First-principles data

Within r²SCAN+rVV10, AuGaSe2 (Cc, #9) (remark: without LO-TO splitting) is found to have a highest-frequency Γ mode without LO–TO splitting of 271 cm⁻¹.

Within r²SCAN, La2Br4ICl (Amm2) (at 4 GPa) (remark: without LO-TO splitting) is found to have a highest-frequency Γ mode without LO–TO splitting of 204 cm⁻¹.

LaVO4 (P4/nbm, #125) (at 1.5 GPa) was studied in r²SCAN (remark: without LO-TO splitting), where its highest-frequency Γ mode without LO–TO splitting equals 827 cm⁻¹. In experiments on LaVO4 (monazite, P21/c) at ambient pressure, the highest zone-centre phonon is 881 cm⁻¹ (infrared).

EuZrS3 (Pnma, #62) was studied in r²SCAN (remark: without LO-TO splitting), where its highest-frequency Γ mode without LO–TO splitting equals 398 cm⁻¹.

Within r²SCAN+rVV10, Ba2GeS4 (Pnma, #62) (remark: without LO-TO splitting) is found to have a highest-frequency Γ mode without LO–TO splitting of 430 cm⁻¹.

Within GGA-PBEsol, Rb2PdAsP (P2_1/m, #11) (+1.2% biaxial strain in the (001) plane) (remark: without LO-TO splitting) is found to have a highest-frequency Γ mode without LO–TO splitting of 400 cm⁻¹.

Within r²SCAN, HfGe2TiO8 (Cmmm) (remark: without LO-TO splitting) is found to have a highest-frequency Γ mode without LO–TO splitting of 831 cm⁻¹.

TiCoGe (P6_3/mmc, #194) (on the lattice of MnCoGe) was studied in GGA-PBEsol (remark: without LO-TO splitting), where its highest-frequency Γ mode without LO–TO splitting equals 418 cm⁻¹.

beta-AuSe (C2/m, #12) was studied in r²SCAN+rVV10 (remark: without LO-TO splitting), where its highest-frequency Γ mode without LO–TO splitting equals 227 cm⁻¹.

Within GGA-PBEsol, Zr2PtAl3 (P3m1, #156) (remark: without LO-TO splitting) is found to have a highest-frequency Γ mode without LO–TO splitting of 349 cm⁻¹.

Cd6SeS3Te2 (C2, #5) was studied in Stillinger-Weber (force field) (remark: without LO-TO splitting), where its highest-frequency Γ mode without LO–TO splitting equals 366 cm⁻¹.

Within r²SCAN+rVV10, HfGeS3 (Pnma, #62) (remark: without LO-TO splitting) is found to have a highest-frequency Γ mode without LO–TO splitting of 345 cm⁻¹.

CaPtP2O7 (Imma, #74) was studied in r²SCAN (remark: without LO-TO splitting), where its highest-frequency Γ mode without LO–TO splitting equals 1249 cm⁻¹.

Au2ZnGeTe4 (I-4, #82) (on the lattice of Ag2ZnGeTe4) was studied in GGA-PBEsol (remark: without LO-TO splitting), where its highest-frequency Γ mode without LO–TO splitting equals 201 cm⁻¹.

Within GGA-PBEsol, monoclinic HfO2 (+1.5% shear strain between [100] and [010]) (remark: without LO-TO splitting) is found to have a highest-frequency Γ mode without LO–TO splitting of 758 cm⁻¹. Experiment gives unstrained HfO2 (P21/c) a highest zone-centre phonon of 773 cm⁻¹ (Raman scattering).

NbCdBr4 (C2/m, #12) was studied in rVV10 (remark: doubtful: it relaxed to a cell whose proportions differ from the given one's by over 8%; without LO-TO splitting), where its highest-frequency Γ mode without LO–TO splitting equals 237 cm⁻¹.